Calculated properties

Zr2TaC2N (space group No. 156) by r2SCAN → bulk modulus B 265 GPa
SnPtO2 (space group No. 166) by PBEsol → bulk modulus B 128 GPa
pyrite-type CuSe2 by PBEsol → bulk modulus B 79 GPa
Mg5Tb (space group No. 191), spin-paired calculation by PBE → bulk modulus B 38 GPa
calcite CaCO3 (space group No. 167) by PBEsol → bulk modulus B 81 GPa; vs experiment: bulk modulus 70 GPa (calcite, from single-crystal elastic constants)
LuLiCl2 (space group No. 194), spin-paired calculation by r2SCAN → bulk modulus B 43 GPa
Pt2Mo-type Ni2V by PBEsol → bulk modulus B 237 GPa
Zn2HgS2Te (space group No. 156) by PBEsol → bulk modulus B 60 GPa
Al3NiAgIr (space group No. 99) by PET-OMat-S (machine-learned potential) → bulk modulus B 143 GPa
delafossite AlCuO2 (space group No. 166) by SevenNet-l3i5 (machine-learned potential) → bulk modulus B 172 GPa; vs experiment: bulk modulus 200 GPa (high-pressure X-ray diffraction)
cubic Laves phase Pt2Na by PBEsol → bulk modulus B 142 GPa
ZnTi3Sb2 (space group No. 115) by r2SCAN → bulk modulus B 111 GPa
MgSc (space group No. 221), in the unit cell of ScAg by r2SCAN → bulk modulus B 88 GPa
GaMo5Li2 (space group No. 123) by PBE → bulk modulus B 136 GPa
SnPbTl2S4 (space group No. 9) by r2SCAN+rVV10 → bulk modulus B 28 GPa
VTiZr2C4 (space group No. 47) by SevenNet-l3i5 (machine-learned potential) → bulk modulus B 231 GPa
InMgSm (space group No. 189) by r2SCAN → bulk modulus B 56 GPa
hexagonal delafossite ScCuO2 by PET-OMAD-S (machine-learned potential) → bulk modulus B 143 GPa
Mg7O8H2 (space group No. 139) by r2SCAN → bulk modulus B 139 GPa
InAg2Ti (space group No. 225) by PBEsol → bulk modulus B 120 GPa
calcite-type InBO3 (space group R-3c) by PBE → bulk modulus B 150 GPa; vs experiment: bulk modulus 158 GPa (synchrotron powder XRD in a diamond anvil cell at room temperature)
InGaAl2O6 (space group Cm) by SevenNet-0 (machine-learned potential) → bulk modulus B 148 GPa
CsCl-type TlY by PBEsol → bulk modulus B 61 GPa
SnGa3Ca3Ge2H3 (space group No. 146) by PBEsol → bulk modulus B 53 GPa